r²SCAN+rVV10 gives Ba₂PaPmS₆ (P2₁/c, no. 14) (remark: 4f levels left out) an energy above hull of 0.0 meV/atom and a density of 4.95 g/cm³.
r2SCAN predicts that K4Zr5O12 (P-3m1) has a formation energy of -3.2 eV/atom.
r2SCAN predicts that Ca2Mg2Zn (R-3m) has a resistivity times mean free path along worst axis of 20.2 ×10⁻¹⁶ Ω m².
HSE06 predicts that La3BiO7 (Cmcm) has a calculated least direct gap of 3.12 eV.
r²SCAN+rVV10 predicts that As₂Ba₂Si (P2₁/c, no. 14) has a mean Bader charge (Ba) of 1.31 e, a mean Bader charge (Si) of 0.38 e and a mean Bader charge (As) of -1.50 e.
HSE06 gives a lutetium dopant on a strontium site (LuSr) in Ruddlesden-Popper O₄Sr₂Ti (I4/mmm, no. 139) (1 in 10) a calculated widest gap near the Fermi level of 3.377 eV and a calculated gap between filled and empty levels of 0.000 eV. Experimentally, undoped O4Sr2Ti (I4/mmm) has a band gap of 3.25 eV (powder, photoelectrochemical photocurrent spectrum).
HSE06 gives MoTe2 (C2/m) a calculated band gap with spin-orbit coupling of 0.00 eV. When MoTe2 (2H hexagonal, P63/mmc) is measured, the band gap is 0.83 eV.
r2SCAN gives CaGe₂Ru₂ (I4/mmm, no. 139) a states at the Fermi level of 0.38 per eV per atom.
r2SCAN predicts that TaRu6In5 (Cmmm) (remark: metallic, and in good metals electrons carry most of the heat) has a bulk over shear modulus of 2.07, a longitudinal sound speed of 5.26 km/s, a transverse sound speed of 2.85 km/s, a mean sound speed of 3.18 km/s, a Debye temperature of 374 K and a minimum lattice thermal conductivity of 0.95 W/(m K).
r2SCAN predicts that La2YPt9 (R-3m) has a states at Fermi level with spin-orbit coupling of 0.83 per eV per atom and a cohesive energy with spin-orbit coupling of 5.79 eV/atom.
DSH gives ordered Hf₀.₅Zr₀.₅O₂ (Pmn2₁, no. 31) a calculated smallest direct gap of 5.364 eV.
r2SCAN predicts that CeLi₃Sc₂Se₆ (C2/m, no. 12) has a site moments (Ce) of 1.01 μB.
HSE06 gives an iron dopant on a vanadium site (Fe_V) in MgO₁₀P₂V₂ (C2/m, no. 12) (1 in 6) a calculated gap between filled and empty levels of 1.676 eV, a net spin moment of the cell of 9 μB and a largest spin moment on one atom of 3.182 μB.
r2SCAN predicts that AuPtSn₄ (P4/mmm, no. 123) has an absorption of a small sphere in water (400 to 700 nm) of 16 μm²/μm³ and an absorption of a small sphere in water (700 to 1350 nm) of 3.9 μm²/μm³.
r2SCAN predicts that MnPd₂ (C2/m, no. 12) has a formation energy of -0.4 eV/atom.
r2SCAN predicts that BSiW (P6₃mc, no. 186) has a shear modulus of 165.6 GPa and a Young's modulus of 406 GPa.
HSE06 predicts that Bi2FePd3O8 (P-1) has a sizes of the largest moments within atomic spheres (Fe) of 4.00 μB and a sizes of the largest moments within atomic spheres (O) of 0.10 μB.
r2SCAN gives Fe₄Pd₁₅Sb (P4/mmm, no. 123) a states at the Fermi level of 0.45 per eV per atom.
r²SCAN+rVV10 predicts that Ba3SrPd (Pmn21) has a bulk modulus of 13 GPa.
HSE06 predicts that O₄SeZn (I4̄, no. 82) has a calculated band gap of 5.3 eV.
r²SCAN+rVV10 with HSE06 band edges predicts that an aluminum dopant on a silicon site (AlSi) in AgGaSe₄Si (I4̄, no. 82) (in the growth that favours it most) (remark: further charges may be stable) has a formation energy with Fermi level at valence band top (charge -1) of 1.18 eV.
rev-vdW-DF2 gives Au₂SSnTe₂ (P3m1, no. 156) a volume of 25 Å³/atom.
r²SCAN+rVV10 predicts that Ag₃Se₂TaTe₂ (Cmm2, no. 35) has an isochoric specific heat at 298 K of 0.210 J/(g K).
r²SCAN+rVV10 predicts that tetragonal Sr₃Ti₂O₇(001) covered by fcc Rh(100) (remark: this method failed a lab check: work of separation) has a work of separation of 1.43 J/m².